Computed values

RbInPH (space group P63mc) by r2SCAN meta-GGA → ε(0) 9.1
RbMnF4 (space group P2_1/c, No. 14) by r²SCAN+U → C44 17.6 GPa, C55 22.7 GPa, C66 13.5 GPa, C15 3.6 GPa, C25 1.4 GPa, C35 -1.3 GPa
Ra3Rh2H12 (space group P-3m1) by HSE06 hybrid DFT → theoretical band gap E_g 4.04 eV
Sr2NbMoO6 (space group C2/m, No. 12) by r²SCAN+U → bulk-to-shear modulus ratio 2.48, v_l 6.69 km s⁻¹, shear-wave speed c_s 3.42 km s⁻¹, average speed of sound 3.84 km s⁻¹, Debye temp. 484 K, minimum lattice thermal conductivity κ_min 1.4 W/mK
hexagonal Hf(0001)/α-Al4SiC4(10-10) interface by r²SCAN+rVV10 → minimum interfacial distance 2.15 Å, potential step due to the interface dipole 0.72 eV
F-43m ZnSe(110) on F-43m GaAs(110) by r²SCAN+rVV10 → ideal work of separation 1.34 J/m^2, minimum interfacial distance 2.41 Å, potential step due to the interface dipole -0.0188 eV
face-centered cubic Au, +3% [001] uniaxial strain by HSE06 hybrid DFT → V/N 17.6 A^3/atom [experiment: unstrained Au (Fm-3m): volume 16.96 Å³/atom (diffraction)]
ZrTi2Al (space group P4/mmm, No. 123) by r2SCAN meta-GGA → DOS at E_F 0.55 per eV per atom